First-principles data

According to r2SCAN+rVV10 shifted to the HSE06 gap, Tl3CeSc2S6 (space group C2/m) has a computed absorption onset energy minus bandgap of 0.62 eV, an optical absorption edge at 10 μm⁻¹ (direct transitions only) of 4.19 eV, a coefficient of direct absorption for 589 nm light of 0.00 per μm and a theoretical maximum power conversion efficiency of a 0.5 μm thick solar cell from direct absorption of 8.6 %.
According to r²SCAN, orthorhombic LiBa2Cu3O6 (space group Fmmm) has an energy above the ground-state hull of 0.0 meV per atom, a cohesive energy of 4.56 eV/atom and a crystal density of 5.70 g/cc.
At the r2SCAN+rVV10 level, Fr3H2Br (space group P-3m1) shows a formation energy per atom of -0.8 eV/atom.
At the r2SCAN+rVV10 level, rhombohedral Sb2Se2S (space group R-3m) shows a computed minimum direct band gap of 0.12 eV and a computed band gap with SOC of 0.00 eV. Experiment gives Sb2Se2S (alloy, Pnma) a band gap of 1.25 eV (nanostructure, optical absorption).